Computed values

1. BeMg₃Se₄ (I-42m), at the lattice parameters of BeMg₃S₄: PBEsol lowest Γ-point phonon frequency excluding acoustic modes (imaginary reported as negative) 43.55 cm⁻¹, average electronic part of the relative permittivity 5.251, static refractive index n(0) averaged over directions 2.292, optical birefringence (extraordinary minus ordinary) -0.006
2. LaGaOS2 (Pca21): r2SCAN ΔEf -2.17 eV atom⁻¹
3. orthorhombic tridymite (silica) (C222₁): HSEsol calculated E_gap 7.35 eV; vs expt.: SiO2 (amorphous): band gap = 8.9 eV (approximate)
4. Co₂MnO₅(OH) (Pmn2₁): r2SCAN ΔEf -1.41 eV atom⁻¹
5. Ba3Ag2Ga2 (C2/m): r2SCAN avg. Bader charge (Ba) 1.16 e, avg. Bader charge (Ag) -1.00 e, avg. Bader charge (Ga) -0.73 e
6. Fm-3m ZrN (100) deposited on F-43m ZnS (100), fit 2: r2SCAN+rVV10 (remark: this method failed a lab check: work of separation) work per unit area to separate the interface into two free surfaces 1.09 J m⁻²
7. Bi₄In₂Se₉ (P-3c1): perturbation theory (r2SCAN) high-frequency dielectric constant used as input to AMSET 13.8
8. LuUF6 (Fm-3m): r2SCAN+U atomic volume 22.3 Å³ per atom
9. LiGeBO4 (I-4), B vacancy, in the growth that favours it most: r2SCAN with HSE06 band edges (remark: further charges may be stable) energy of formation for net charge +3 with the electron chemical potential at the VBM 2.98 eV, energy of formation for net charge +2 with the electron chemical potential at the VBM 3.31 eV, energy of formation for net charge +1 with the electron chemical potential at the VBM 3.60 eV, energy of formation for net charge 0 with the electron chemical potential at the VBM 5.96 eV, energy of formation for net charge -1 with the electron chemical potential at the VBM 8.71 eV, energy of formation for net charge -2 with the electron chemical potential at the VBM 11.51 eV
10. B2 TiCo: LDA incompressibility 212 GPa; vs expt.: bulk modulus = 154 GPa
11. PbHgMnCl₆ (P-31c): r2SCAN+U+rVV10 Pb-site Vzz 0.58 ×10²¹ V/m², Pb-site field-gradient asymmetry parameter 0.06, Mn-site Vzz -0.027 ×10²¹ V/m²
12. Er₂Te₅O₁₃ (P-1): r2SCAN+rVV10 shifted to the HSE06 gap (remark: 4f levels left out) direct absorption edge (α = 1 μm⁻¹) 4.29 eV, calculated onset–gap separation (E_onset − E_gap) 0.12 eV, direct absorption edge (α = 10 μm⁻¹) 4.47 eV, direct contribution to the absorption coefficient at 589 nm 0.00 per μm, photovoltaic efficiency limit of a 0.5 μm film from direct optical transitions 0.0 %
13. RbCaAs (P6₃/mmc): r2SCAN+rVV10 crystal density 3.92 g/cm³, ΔE vs. competing phases 173 meV/atom, atomisation energy per atom 2.91 eV atom⁻¹
14. X1-lutetium oxyorthosilicate, interstitial hydrogen, optimal growth conditions for forming the defect: r2SCAN with HSE06 band edges formation energy for EF in the middle of the band gap 1.29 eV
15. W₂Co₃Ir₃ (Pm): r2SCAN elastic modulus c44 133 GPa, elastic modulus c55 161 GPa, elastic modulus c66 120 GPa, elastic modulus c15 6.6 GPa, elastic modulus c25 23.1 GPa, elastic modulus c35 -26.1 GPa
16. La8RhIr3Au3 (R-3m): r2SCAN unscreened Drude ħω_p 2.30 eV, minimum principal-axis bare plasma energy ħω_p,min 2.23 eV, lowest bulk plasmon energy 11.18 eV, localized surface plasmon resonance quality factor −ε1/ε2 at 633 nm 0.29, percentage of solar radiation absorbed by an opaque slab 46 %, luminous transmittance T_lum for a 10 nm thin film 37 %
17. Pt2AgS3 (P-3m1): SOGGA incompressibility 80 GPa
18. Bi₂CdIrO₈ (Cmmm): HSE06 calculated E_gap 0.00 eV
19. BaFeF4 (Cmc21): r2SCAN+U Ba 5p orbital occupancy per atom 5.9, band center ε_5p − E_VBM of occupied Ba states -11.90 eV, Fe 3d orbital occupancy per atom 6.1, band center ε_3d − E_VBM of occupied Fe states -3.28 eV, F 2p orbital occupancy per atom 5.8, band center ε_2p − E_VBM of occupied F states -4.85 eV
20. La₄Pd₃Rh (P-1), ordered, space group P1, 25% unlike pairs: PET-MAD-S 1.6 (machine-learned potential) energy relative to the ordered Cm structure -7.084 meV/atom
21. Pb (111)–V-terminated V₂AlC (0001) (211 MAX structure) interface: r2SCAN+rVV10 reversible work per unit area to separate the interface into two free surfaces 2.74 J m⁻², work of adhesion (capped at twice the metal surface energy) 0.93 J m⁻², Young contact angle θY 0 °, interface distance d_int 2.35 Å
22. Li₃Pa₂PuSe₆ (C2/m): r2SCAN net spin moment 0.00 μ_B/atom
23. KWSbO₆ (Ima2): r2SCAN conduction-band effective mass along b 1.5 m₀, electron m* (∥ c) 2.5 m₀, electron effective mass along [100] 2.7 m₀
24. GeSb4S7 (P21/m), Ge on Sb's site, site 2e at 0.85 0.25 0.45, in the growth that favours it most: r2SCAN+rVV10 with HSE06 band edges (remark: further charges may be stable) formation energy for EF in the middle of the band gap 0.36 eV
25. Pb₂WO₅ (C2/m): r2SCAN+U crystal density 7.98 g/cm³, ΔE vs. competing phases 9 meV/atom
26. MnPo₂O₆ (P2₁/c): r2SCAN+U ΔEf -1.38 eV atom⁻¹
27. ordered CsGa₀.₅Al₀.₅Se₁.₅S₀.₅ (C2/c): HSE06 calculated Eg^dir 3.08 eV, calculated E_gap with SO coupling 3.06 eV
28. Ni₅Si₃ (C2/c), start: r²SCAN: G0W0@r2SCAN G0W0 electron lifetime at 2 eV 8.5 fs, G₀W₀ IMFP for 2 eV electrons 4.8 nm, quasihole lifetime at 2 eV from one-shot GW 4.6 fs, G0W0 hole inelastic mean free path at 2 eV 0.3 nm, G₀W₀ IMFP for 5 eV electrons 1.5 nm
29. Hf₀.₈₇₅Ti₀.₁₂₅O₂ (P2₁/c), random mixed crystal: HSE06 calculated E_gap 4.40 eV
30. ordered ZnSn₀.₅Si₀.₅P₂ (I-4): r2SCAN with spin–orbit coupling intrinsic Seebeck coefficient at 900 K 106 μV/K
31. P4₂/mnm SnO₂ (100) deposited on I4₁/amd TiO₂ (101): r2SCAN+rVV10 work per unit area to separate the interface into two free surfaces 0.941 J m⁻², shortest nearest-neighbour distance across the interface 1.74 Å, potential step due to the interface dipole 1.06 eV
32. MgInRhO₄ (P4₁22): r2SCAN shifted to the HSE06 gap direct absorption edge (α = 1 μm⁻¹) 3.86 eV, calculated onset–gap separation (E_onset − E_gap) 0.58 eV, direct absorption edge (α = 10 μm⁻¹) 4.30 eV, direct contribution to the absorption coefficient at 589 nm 0.00 per μm, photovoltaic efficiency limit of a 0.5 μm film from direct optical transitions 0.4 %